Calculated properties

MACE-MPA-0 (machine-learned potential) predicts that Ta3Cr3C2N4 [P3m1] has a volume of 9.8 Å3/atom. Experiment gives unstrained SnSe (orthorhombic layered, Pnma) a band gap of 0.98 eV (80 K, optical absorption). HSE06 hybrid DFT predicts that SnSe [#156] (on the lattice of GeSe) has a theoretical band gap Eg of 0.00 eV. r2SCAN meta-GGA gives C14 HfOs2 an asymmetry parameter of the electric field gradient at Hf of 0.00. r2SCAN meta-GGA gives MoPd2Ag [#123] a ΔHf of -0.05 eV/atom. r2SCAN meta-GGA gives Sr6In5 [#71] a ΔHf of -0.49 eV/atom. r2SCAN+U+rVV10 gives TlIn2TiBr6 [#2] an electron effective mass of 3.60 m_0. r2SCAN+rVV10 gives FrSnBr3 [#221] a ΔHf of -1.34 eV/atom. As measured, the interface of GaAs with ZnSe has a conduction band offset of 150 meV (ZnSe's edge is the higher, film, MBE ZnSe on n-type GaAs; varies with growth conditions, tunable pump photoreflectance). HSE06 + SOC predicts that the ZnSe–GaAs heterointerface, (110) orientation, at the in-plane lattice constant of Ge (remark: this method failed a lab check: barrier for electrons) has an Ec(second layer) - Ec(first layer) of -0.0565 eV. r2SCAN + SOC gives CaRhAsO6 [#163] a MAE/V of -2.82 MJ/m³, an anisotropy energy E_ani of -1.9 meV per magnetic atom and a spin part of the magnetisation of 0.21 T. r2SCAN+D3(BJ) predicts that the neutral point defect V_{Al} (next to 4 P) in Al3B2P3As2 [#160] (70-atom cell) (remark: doubtful) has a net spin magnetic moment per cell of 0.500 μB and a maximum atom-resolved spin moment of 0.080 μB. r2SCAN meta-GGA predicts that Ba4SnP [#123] has a bulk modulus B of 26 GPa. r2SCAN+rVV10 gives Fr3Cl2F [#164] an occupation n_3p per Cl atom of 5.8, a DOS-weighted average of E − E_VBM over occupied Cl 3p states of -0.30 eV, an occupation n_2p per F atom of 5.8 and a DOS-weighted average of E − E_VBM over occupied F 2p states of -0.78 eV. SCAN predicts that Ca2PtLi [#8] has a D(E) averaged from about 0.4 eV below to about 0.4 eV above EF of 0.508 states/eV per atom. r2SCAN+rVV10 predicts that NpOCl [#166] has an occupation n_3p per Cl atom of 5.3 and a DOS-weighted average of E − E_VBM over occupied Cl 3p states of -4.58 eV. r2SCAN+rVV10 gives La3Y4Te8 [#12] an average La Bader charge of 1.53 e, an average Y Bader charge of 1.72 e and an average Te Bader charge of -1.43 e. r2SCAN+rVV10 predicts that BaAg2Bi2 [#139] has a density of states at the Fermi level of 0.43 per eV per atom. r2SCAN meta-GGA predicts that W2Co3Ni3 [#155] has a C11 of 355 GPa, a C12 of 240 GPa, a C13 of 176 GPa, a C33 of 332 GPa, a C44 of 98.2 GPa and a C14 of 39.7 GPa. r2SCAN meta-GGA predicts that Ba3Au [#123] has an absorptive part of the interband relative permittivity at 0.5 eV of 40, an absorptive part of the interband relative permittivity at 0.75 eV of 27, an absorptive part of the interband relative permittivity at 1 eV of 21, an absorptive part of the interband relative permittivity at 1.25 eV of 19, an absorptive part of the interband relative permittivity at 1.5 eV of 11 and an absorptive part of the interband relative permittivity at 2 eV of 11. r2SCAN+rVV10 gives Na2UPu2Se6 [#12] a cohesive energy of 4.57 eV/atom, a theoretical density of 6.66 g cm⁻³ and a spin-orbit-corrected formation energy per atom of -1.665 eV/atom. r2SCAN meta-GGA predicts that Ca5Pd6In [#71] has a main component Vzz of the EFG tensor at In of -2.83 ×10²¹ V/m², an asymmetry parameter of the electric field gradient at In of 0.29, an unsigned quadrupole coupling constant (QCC) of In of 52.8 MHz and a highest pure quadrupole resonance frequency of indium of 8.75 MHz. r2SCAN meta-GGA gives ScAgAlSn [#47] a bulk modulus B of 86 GPa. HSE06 hybrid DFT predicts that K3Hg(NO2)4(NO3) [#62] has a theoretical band gap Eg of 4.22 eV. r2SCAN+rVV10 gives BaSn3O4 [P21/c] a shear modulus μ of 18 GPa and a Young's modulus of 45 GPa. PBEsol+DMFT gives CoRh2Al2 [I4/mmm] a maximum long-time d-shell magnetic moment in the paramagnetic phase of 1.844 μB and a largest instantaneous d-shell moment m_inst of 1.980 μB. r2SCAN shifted to the HSE06 gap predicts that K4TlY3O8 [#166] has an ordinary refractive index at 589 nm of 1.98 and a c-axis refractive index at 589 nm of 1.86. r2SCAN meta-GGA gives CrNiAs [#189] a ΔHf of -0.34 eV/atom. AK13 predicts that Li2AcBSeS3 [#8] has a theoretical band gap Eg of 3.09 eV. r2SCAN meta-GGA gives Ba2SrIn2O6 [I4/mmm] a theoretical band gap Eg of 1.45 eV. r2SCAN+rVV10 predicts that an orthorhombic SiS2(100)/monoclinic Y2SiO5(11-1) stack has an ideal work of separation of 0.42 J/m2, a minimum atom–atom distance between film and substrate of 1.63 Å and an interface dipole potential step ΔV of 1.03 eV. r2SCAN meta-GGA gives a-GeTeSe (atomic ratio Ge:Te:Se = 37:55:8) (remark: a learned potential made the glass) a static dielectric constant of 23.460. r2SCAN+rVV10 gives Tl2Cd3Te4 [#164] a ΔHf of -0.41 eV/atom. Boltzmann equation in r2SCAN+U predicts that LaCrAsO6 [Cc] has a coherence fraction κC/κL at 300 K (r2SCAN+U, BTE) of 11.86 % and a mean phonon Γ/ω (r2SCAN+U, 300 K) of 2.4 %.